Task: estimate the r2SCAN+U result for NiPdO(PO$_{4}$) in C2/c.
Answer: volume 11.3 Å³/atom

Q: What does MACE-MPA-0 (machine-learned potential) give for CaNiBN in P4/nmm?
A: The volume is 11.8 Å³/atom.

Task: estimate the r2SCAN result for GdCo4ZnSi3 in I4mm.
Answer: volume 12.9 Å³/atom

Q: What does PET-MAD-S 1.6 (machine-learned potential) give for cubic LaH$_{2}$ (+0.5% isotropic strain within the (001) plane)?
A: The volume is 15.3 Å³/atom.
Measurements on unstrained LaH2 (Fm-3m) find a volume of 15.00 Å³/atom (diffraction).